Computed values

- monoclinic MnCoLa₂O₆ (C2/m, monoclinic): DFT (PBE) net magnetization 0.60 μB/atom [observed: MnCoLa2O6 (P21/c): saturation moment per atom 0.568 μB (powder, 5 K, vibrating-sample magnetometry at 5 T)]
- TlAuTe2 (P4/mbm): r²SCAN+rVV10 density ρ 8.64 g cm⁻³, ΔE vs. competing phases 7 meV/atom, cohesive energy (E_coh) 2.97 eV per atom, density of states at the Fermi energy 0.04 per eV per atom
- HfIr3 (Pm-3m): DFT (PBEsol) lattice parameter along the a axis 3.921 Å, density ρ 20.80 g cm⁻³, average nearest-neighbor distance ⟨d_NN⟩ 2.772 Å [observed: a = 3.926 Å (diffraction)]
- monoclinic ReWS₃Te (P2₁/m, monoclinic), freestanding sheet, 1L: rVV10 cleavage energy 0.46 J/m²
- orthorhombic ordered Ge₀.₁₂₅Si₀.₈₇₅ (Pmm2, orthorhombic), +4.5% shear deformation between [100] and [010]: DFT-LDA (remark: without LO-TO splitting) highest-frequency Γ mode without LO–TO splitting 513 cm-1
- W2TeO9 (Cmmm), -3.6% uniaxial strain along [100], other dimensions held: HSE06@PBE calculated minimum vertical band gap 3.132 eV
- hexagonal Sr₄NaN₂I₃ (P-6m2, hexagonal): DFT (r2SCAN) mean atomic volume 28.1 Å³ per atom
- L21 GaTiFe₂: DFT (PBE) density ρ 7.69 g cm⁻³, ΔE vs. competing phases -27 meV/atom, cohesive energy (E_coh) 4.79 eV per atom, density of states at the Fermi energy 0.92 per eV per atom
- orthorhombic PbO (Pbcm, orthorhombic): DFT (PBE) density ρ 8.27 g cm⁻³, ΔE vs. competing phases 17 meV/atom, cohesive energy (E_coh) 4.11 eV per atom [observed: density 9.6 g/cm³ (β, orthorhombic (massicot)), cohesive energy 3.4134 eV per atom (yellow, 0 K)]
- orthorhombic K₂UO₅ (Immm, orthorhombic): r²SCAN+rVV10 ΔH_f -2.45 eV per atom
- tetragonal V₃C (I-4, tetragonal): DFT (r2SCAN) density ρ 6.42 g cm⁻³, ΔE vs. competing phases 101 meV/atom, cohesive energy (E_coh) 5.73 eV per atom, density of states at the Fermi energy 0.70 per eV per atom
- Cs2BiSbSe4 (P21): r²SCAN+rVV10 density ρ 5.28 g cm⁻³, ΔE vs. competing phases 20 meV/atom, cohesive energy (E_coh) 3.08 eV per atom
- monoclinic AlGdBa₂O₅ (P2₁/m, monoclinic): DFT (r2SCAN) density ρ 6.10 g cm⁻³, cohesive energy (E_coh) 6.17 eV per atom
- CsCl-type PdMn, neutral Pd-site vacancy, 32-atom supercell: DFT (r2SCAN) electronic DOS in a window of about ±0.4 eV centered on the Fermi energy 0.474 states/eV per atom, total magnetic moment per cell 0.000 μB, maximum local spin moment 4.217 μB
- orthorhombic LiPF₆ (Cmc2₁, orthorhombic): hybrid DFT (HSE06) calculated bandgap 10.30 eV
- BaHf6S8 (P-6): DFT (r2SCAN) density ρ 8.16 g cm⁻³, ΔE vs. competing phases 149 meV/atom, cohesive energy (E_coh) 5.95 eV per atom, density of states at the Fermi energy 0.51 per eV per atom